N12-SX gives chalcostibite CuSbS2 ((100)-plane biaxial strain: -1.2%) a calculated smallest direct gap of 1.759 eV. In experiments on unstrained CuSbS2 (orthorhombic chalcostibite, Pnma), the smallest direct gap is 1.41 eV (powder, UV-VIS-NIR diffuse reflectance). DSH predicts that tetragonal HfZrSi2O8 (space group P-42m, tetragonal) (constrained to the HfZrTi2O8 lattice) has a calculated smallest direct gap of 3.204 eV and a median energy of the optical transitions of 10.81 eV. hybrid DFT (HSE06) gives rhombohedral Ti2Pt2GeSi (space group R3m, rhombohedral) ((0001)-plane biaxial strain: -1%) a calculated smallest direct gap of 2.063 eV. HSE12s gives In4GaSb5 (space group Imm2) a calculated smallest direct gap of 0.375 eV. Experimentally, Ga0.2In0.8Sb (alloy, F-43m) has a band gap of 0.23 eV (polycrystal, 300 K, electrical and optical).